First-principles data

When Ba2YTaO6 (Fm-3m) is measured, the band gap is 4.6 eV (powder, diffuse reflectance). When barium yttrium tantalate [No. 225] is calculated with B3LYP, the calculated band gap is 5.30 eV.